Measured properties

compound, source, unit-cell volume
"SnSe (orthorhombic, Pnma, Z = 4, Pnma setting, powder X-ray diffraction)", experimental, "207.5 Å³, or 25.93 Å³ per atom"